PuCl3 in P63/m, +1.5% biaxial strain in the (0001) plane by PET-OMat-S (machine-learned potential) -> cell volume per atom 26.1 Å3/atom [measured: unstrained PuCl3 (P63/m): volume = 24.99 Å³/atom (diffraction)]
CaCu₃MnRu₃O₁₂ in No. 148 by DFT-HSE06 -> magnitude of the largest Mn magnetic moment within atomic spheres 3.50 μ_B, magnitude of the largest Ru magnetic moment within atomic spheres 1.44 μ_B, magnitude of the largest Cu magnetic moment within atomic spheres 0.68 μ_B
Ba₂PF in No. 156 by r²SCAN+rVV10 -> Bader volume averaged over Ba sites 32.8 Å³, Bader volume averaged over P sites 43.1 Å³, Bader volume averaged over F sites 20.7 Å³
P-3m1 BaMg2As2(0001) on P3121 BeF2(10-10) by r²SCAN+rVV10 -> shortest interatomic distance across the interface 1.87 Å
RhCu₃Al₆ (112̄0) in No. 156, 4.1 Å thick film by PET-MAD-S 1.6 (machine-learned potential) -> specific surface energy 1.44 J m⁻²
Pnma LaYO3(100) on F-43m TiPtGe(110) by r²SCAN+rVV10 -> work of separation per unit area 2.49 J m⁻², shortest interatomic distance across the interface 1.84 Å, dipole-induced potential shift at the interface -1.37 eV
Ca₂Ir₃PdSi₄ in No. 115 by DFT-r2SCAN -> lightness in the CIE L*a*b* color space 82, a* value 2, CIELAB b* 12, C* 12
AgSbO₃ in No. 51 by SCAN -> theoretical density 7.07 g/cm³
ScMnCoB₂ in No. 119 by DFT-r2SCAN -> shear modulus G 102 GPa, elastic modulus 258 GPa, Poisson's ratio ν 0.27, theoretical density 5.68 g/cm³, inverse volume compressibility 182 GPa, elastic anisotropy index Aᵁ 3.1
Ba2SrO3 in Immm by DFT-r2SCAN -> electron band mass 0.51 m₀
FeB₄O₇ (100) in No. 11, top layer BO, then 3 O by r²SCAN+U -> specific surface energy 0.45 J m⁻²
Bi2NpO6 in Pnnm by DFT-r2SCAN -> energy above the ground-state hull 69 meV per atom, cohesive energy per atom 4.94 eV/atom, theoretical density 8.18 g/cm³, ΔE_f with SOC -1.969 eV/atom
GdY15O24 in C2, (110) surface, ending in YO3 over 2 Y, from the bulk band edges by DFT-r2SCAN -> surface electron affinity 0.54 eV
C₂₄H₃₆F₃NO₂ in No. 1 by r²SCAN+rVV10 -> Bader partial charge averaged over C sites 0.18 e, Bader partial charge averaged over H sites 0.03 e, Bader partial charge averaged over O sites -1.12 e, Bader partial charge averaged over N sites -1.06 e, Bader partial charge averaged over F sites -0.69 e
ZrSi₂ (021) on top of AlGaAs₂ (112) [zincblende (110)] by r²SCAN+rVV10 with HSE06 band edges (remark: this method failed a lab check: a barrier's change between two metals on one substrate) -> Schottky barrier height for electrons 0.697 eV, Schottky barrier height for holes 1.05 eV
Y4C3 in I-43d, at 300 K by DFT-r2SCAN -> median mean free path of heat carriers 5.8 nm, median group velocity of heat-carrying phonons 2.3 km/s, median heat-carrier lifetime 2.6 ps
Rb₂HgSnBr₆ in No. 148 by r²SCAN+rVV10 -> rubidium electric field gradient (V_zz) 1.91 ×10²¹ V/m², rubidium electric field gradient (EFG) asymmetry parameter 0.00, Rb quadrupolar coupling constant C_Q (absolute value) 6.17 MHz, highest nuclear quadrupole resonance frequency of rubidium 3.09 MHz, tin electric field gradient (V_zz) 1.43 ×10²¹ V/m², tin electric field gradient (EFG) asymmetry parameter 0.00
Y3Zn2Si3 in Cmcm by DFT-r2SCAN -> (ρλ)_max (worst transport axis) 30.4 ×10⁻¹⁶ Ω m²
Mn₂TiO₆ in No. 136 by DFT-r2SCAN -> highest magnetic moment on any atom 2.41 μ_B, saturation magnetization 0.00 T, magnetic energy difference ΔE = E_other − E_FM (lowest-energy other order) -34 meV per magnetic atom
amorphous Si₂₅Al₈.₆Zr₃.₇O₄₇N₁₅.₇ by r²SCAN with HSE06's shift (remark: a learned potential made the glass) -> computed Tauc-plot optical bandgap 3.931 eV, refractive index at a wavelength of 633 nm 1.736
chalcopyrite CuBS₂, conduction electrons by HSE06 + spin-orbit coupling -> maximum PF/τ at 300 K 9.7 ×10¹⁰ W/(m K² s), maximum PF/τ at 600 K 30 ×10¹⁰ W/(m K² s), maximum PF/τ at 900 K 54 ×10¹⁰ W/(m K² s)
Cu6BeSnS8 in F-43m by DFT-r2SCAN -> minimum beryllium–sulfur bond distance d_min 2.13 Å, minimum copper–sulfur bond distance d_min 2.25 Å, minimum tin–sulfur bond distance d_min 2.40 Å
CsSbClF₃ in No. 121, conduction electrons by HSE06 + spin-orbit coupling -> absolute Seebeck coefficient S(T = 600 K) at doping level N = 1e+18 cm⁻³ -714 μV/K, absolute Seebeck coefficient S(T = 600 K) at doping level N = 1e+19 cm⁻³ -516 μV/K, absolute Seebeck coefficient S(T = 600 K) at doping level N = 1e+20 cm⁻³ -318 μV/K, absolute Seebeck coefficient S(T = 600 K) at doping level N = 1e+21 cm⁻³ -119 μV/K
CaSn₂Se₄F₂ in No. 164 by DFT-r2SCAN -> cell volume per atom 26.8 Å3/atom
C₁₈H₂₀Cl₆N₂O₂Pt in No. 2 by r²SCAN+rVV10 -> shear modulus G 5.1 GPa, elastic modulus 13.7 GPa, Poisson's ratio ν 0.34, theoretical density 2.15 g/cm³, inverse volume compressibility 12.8 GPa, elastic anisotropy index Aᵁ 4.1
Sc₂InAlGaN₅ in No. 8 by SCAN+rVV10 -> formation energy per atom -1.17 eV/atom
Bi3O4F in P2/c, electrons by HSE06 + spin-orbit coupling -> maximum PF/τ at 300 K 5.7 ×10¹⁰ W/(m K² s), maximum PF/τ at 600 K 14 ×10¹⁰ W/(m K² s), maximum PF/τ at 900 K 22 ×10¹⁰ W/(m K² s)
wurtz-stannite Cu₂HgSiS₄, Si-site Nb (NbSi), site fraction 1/4 by DFT-HSE06 -> computed gap between the highest occupied and lowest unoccupied levels 0.930 eV, net spin magnetization integrated over the cell 1 μ_B, maximum local spin moment 0.588 μ_B
Mg₄Cu₃AgSb₄ in No. 215 by DFT-r2SCAN -> polycrystalline longitudinal sound velocity 4.561 km/s, transverse elastic wave velocity in the polycrystal 2.533 km/s, elastic Debye temperature θ_D 306.8 K
Cs₄Mn₃Cl₁₀ in No. 139 by r²SCAN+U+rVV10 -> Néel temperature T_N 61 K, mean-field critical temperature 110 K, Curie–Weiss θ -134 K, magnon energy bandwidth 12 meV, spin-wave velocity v_sw (maximum) 5.5 km/s
C₁₂H₆Li₂O₄ in No. 14 by r²SCAN+rVV10 (remark: without LO-TO splitting) -> highest optical phonon frequency at Γ 3208 cm⁻¹
antiperovskite Ni₃InN by HSE06 + spin-orbit coupling -> intrinsic S at 300 K 8 μV/K, intrinsic S at 600 K 15 μV/K, intrinsic S at 900 K 20 μV/K